DFT results

[DFT-r2SCAN] tetragonal K3MoH8 (I-42m, #121): magnetic moment = 0.00 μ_B/atom
[r²SCAN+U] trigonal LiAgPuBr6 (P-31c, #163): magnetic moment = 0.44 μ_B/atom
[DFT-r2SCAN] Na2FeRuSe6 (R-3): magnetic moment = 0.28 μ_B/atom
[r²SCANh] hexagonal BaIn2O4 (P63, #173): magnetic moment = 0.00 μ_B/atom
[DFT-r2SCAN] Ni3PtAg5 (Imm2), spins ferromagnetic: magnetic moment = 0.22 μ_B/atom
[r²SCAN+D4] Ta2Mo2O11 (R-3m): magnetic moment = 0.00 μ_B/atom
[DFT-HSE06] BaS3O9 (Imm2): magnetic moment = 0.00 μ_B/atom
[DFT-r2SCAN] orthorhombic RuPO4 (Cmcm, #63): magnetic moment = 0.00 μ_B/atom
[DFT-r2SCAN] Ru2Co3Ni2 (Cm), (010) surface, 5.3 Å film: magnetic moment = 1.58 μ_B/atom
[DFT (LDA)] stannite Cu2MnSnSe4, +2% biaxial strain in the (001) plane: magnetic moment = 0.61 μ_B/atom
[r²SCAN+U] rhombohedral Co2FePaO6 (R3, #146): magnetic moment = 0.50 μ_B/atom
[r²SCAN+U] orthorhombic Ag2PuCl6 (Pnnm, #58): magnetic moment = 0.44 μ_B/atom
[r²SCAN+D3(BJ)-ATM] trigonal Li2RuBr6 (P-31m, #162), ultrathin sheet, 1 layer: magnetic moment = 0.22 μ_B/atom
[DFT-r2SCAN] MnNi6In (P4/mmm): magnetic moment = 0.82 μ_B/atom
[PBEsol+SOC] Cr4SnS8 (F-43m), spins up-up-down-down: magnetic moment = 0.00 μ_B/atom
[DFT-r2SCAN] rhombohedral Bi6O8S (R-3, #148): magnetic moment = 0.00 μ_B/atom
[AM05] tetragonal Cu2BiMnSe4 (I-42m, #121), on the lattice of Cu2InMnSe4: magnetic moment = 0.50 μ_B/atom
[r²SCAN+rVV10] rhombohedral Cs3ScBr6 (R-3c, #167): magnetic moment = 0.00 μ_B/atom
[r²SCAN+rVV10] monoclinic K3MnPu2Se6 (C2/m, #12): magnetic moment = 1.17 μ_B/atom
[DFT (LDA)] Fe6Ga2C (P4/mmm): magnetic moment = 1.13 μ_B/atom
[DFT-r2SCAN] monoclinic K3LiSiO4 (P21/c, #14): magnetic moment = 0.00 μ_B/atom
[DFT-r2SCAN] Y3SiN (Cmcm): magnetic moment = 0.00 μ_B/atom
[r²SCAN+U] triclinic Fe2Ti3W(PO4)6 (P1, #1): magnetic moment = 0.11 μ_B/atom
[rev-vdW-DF2] monoclinic Li3P11 (Cm, #8): magnetic moment = 0.00 μ_B/atom
[r²SCAN+rVV10] orthorhombic RuTa3S8 (Imm2, #44): magnetic moment = 0.00 μ_B/atom
[DFT-r2SCAN] La3FeAl3Si2 (P-62m): magnetic moment = 0.00 μ_B/atom
[r²SCAN+U] triclinic Na5V7O14 (P1, #1): magnetic moment = 0.46 μ_B/atom
[DFT-r2SCAN] cubic ZrCo4Zn (F-43m, #216): magnetic moment = 0.94 μ_B/atom
[AM05] ilmenite NiTiO3 (R-3) (remark: in its own antiferromagnetic order): magnetic moment = 0.00 μ_B/atom [observed: saturation moment per atom = 0.446 μB (in a saturating field, 1.5 K, pulsed-field magnetisation)]
[r²SCAN+rVV10] rhombohedral KBiTe2 (R-3m, #166): magnetic moment = 0.00 μ_B/atom
[r²SCAN+rVV10] rhombohedral RbGdTeS (R3m, #160): magnetic moment = 0.00 μ_B/atom
[DFT-r2SCAN] monoclinic MnIn2Cr2S6 (C2/m, #12): magnetic moment = 0.00 μ_B/atom